Pd4Au5Ga [C2/m] by r2SCAN -> single-crystal elastic constant C46 7.8 GPa
Rh2O3(II)-type indium oxide, +1.5% uniaxial strain along [010], other dimensions held by PBEsol (remark: doubtful) -> mean electronic dielectric constant ε∞ 5.557, directionally averaged long-wavelength refractive index 2.357 [expt.: unstrained In2O3 (Ia-3): electronic permittivity = 4.5, refractive index = 2.093 (at 589.3 nm, minimum-deviation prism)]
Rb2(PF6)Cl [C2/m] by r2SCAN -> conduction-band density-of-states effective mass 0.53 mₑ, electron effective density of states (Nc) at 300 K 9.6e+18 cm^-3, E_CB2 − E_CB1 2.13 eV, valence-band hole effective mass 48 mₑ, effective hole mass for density of states calculations 32 mₑ, effective DOS Nv (T = 300 K) 4.6e+21 cm^-3
CaF₅Ni [P2₁/c] by r²SCAN+U -> E_hull 0.0 meV per atom, mass per unit volume 3.45 g/cc
O₉Rb₂Si₃Th [P6₃/m] by r2SCAN -> single-crystal elastic constant C11 92.9 GPa, single-crystal elastic constant C12 27.1 GPa, single-crystal elastic constant C13 37.7 GPa, single-crystal elastic constant C33 108 GPa, single-crystal elastic constant C44 27.6 GPa
AgAsCO [P2₁/m] by HSE06+D3(BJ) -> wavenumber of the lowest-lying optical phonon at the Brillouin zone centre (negative if imaginary) 27.64 cm^-1
O₆PuW [R-3] by r2SCAN -> energy offset ΔE to the next same-spin valence band 0.38 eV
cubic Laves phase Rh₂Sr by r2SCAN -> imaginary part of the interband dielectric function at 3 eV 8.5, imaginary part of the interband dielectric function at 5 eV 5.9
PdSi₃ [Cmce] by r2SCAN -> volume per atom 15.1 A^3/atom
Al₉Ca₃Ga₂ [Immm] by r2SCAN -> ρλ product along the least favorable axis 24.5 ×10⁻¹⁶ Ω m²
As₃Ca₂La₄N₂ [I4/mmm] by r²SCAN+rVV10 -> imaginary part of the interband dielectric function at 0.5 eV 3.0, imaginary part of the interband dielectric function at 0.75 eV 0.82, imaginary part of the interband dielectric function at 1 eV 0.24, imaginary part of the interband dielectric function at 1.25 eV 0.24, imaginary part of the interband dielectric function at 1.5 eV 2.7, imaginary part of the interband dielectric function at 2 eV 5.2
SmBr3 [Cmcm] by r²SCAN+rVV10 -> formation energy -2.17 eV per atom [expt.: formation enthalpy = -216 kcal/mol (298 K)]
matlockite-type neodymium oxychloride, magnesium replacing neodymium (Mg_Nd) by r²SCAN with HSE06 band edges (remark: further charges may be stable; 4f levels left out) -> E(2+/0) - E_VBM 0.76 eV, E_CBM - E(2+/0) 5.31 eV, E(0/−) - E_VBM 1.02 eV, E_CBM - E(0/−) 5.04 eV
Er substituting for Co at the sevenfold-coordinated CoSi₂(001)/Si(001) interface, 1.69×10¹⁴ per cm² by r2SCAN (remark: another sort of site lies lower; the contact is strongly strained; a lone dopant may differ; an idealized interface; this method failed its lab check) -> energy of segregation to the interface from within CoSi₂ -4.29 eV
O₃SnTi [P2₁/m], native titanium interstitial (Tiᵢ) by r²SCAN+rVV10 with HSE06 band edges (remark: further charges may be stable) -> number of unpaired electrons in the +4 charge state 0.00, number of unpaired electrons in the +3 charge state 1, number of unpaired electrons in the +2 charge state 0.00, number of unpaired electrons in the +1 charge state 1
MnNa₄O₆Te [C2] by r²SCAN+U -> formation energy -1.84 eV per atom
C₂GeNb₂Sn [I-4m2] by PBEsol -> volume per atom 17.3 A^3/atom
TbVO₄(100) [I4₁/amd] with a Ge₄As₂Te₇(0001) [R-3m] overlayer by r²SCAN+rVV10 with HSE06 band edges (remark: 4f levels left out) -> Ev(film) - Ev(substrate) 3.94 eV, Ec(film) - Ec(substrate) -0.351 eV
C₁₁H₁₁NO₄ [P2₁] by r²SCAN+rVV10 shifted to the HSE06 gap -> photon energy hν at the 1 per micron onset of direct absorption 5.40 eV, calculated onset–gap separation (E_onset − E_gap) 0.05 eV, photon energy hν at the 10 per micron onset of direct absorption 5.44 eV, α_direct at λ = 589 nm 0.00 per μm, ideal solar cell efficiency for a 0.5 μm thick absorber with direct absorption only 0.0 %
In₂STe₂ [Imm2] by r²SCAN with spin–orbit coupling -> relaxation-time-normalized electrical conductivity of the undoped crystal parallel to the a axis at 900 K 0.0013 ×10¹⁸ per Ω m s, conductivity-to-relaxation-time ratio (undoped, b direction, 900 K) 0.0020 ×10¹⁸ per Ω m s, σc/τ (undoped, 900 K) 0.0010 ×10¹⁸ per Ω m s
D03 trimanganese silicide by r2SCAN -> Si magnetic moment 0.07 Bohr magnetons
Ga₆NTa₁₀ [P-31m] by r2SCAN -> formation energy -0.49 eV per atom
O₆SnSrW [P312] by PBEsol -> G_VRH 40.41 GPa, isotropic Young's modulus in the Voigt–Reuss–Hill (VRH) scheme 105.9 GPa, elastic constant C11 210.4 GPa, elastic constant C12 111.7 GPa, elastic constant C13 52.09 GPa
N₆Si₂Ti₃ [R-3m], (0001)-oriented surface by r2SCAN -> surface energy 0.06 J/m^2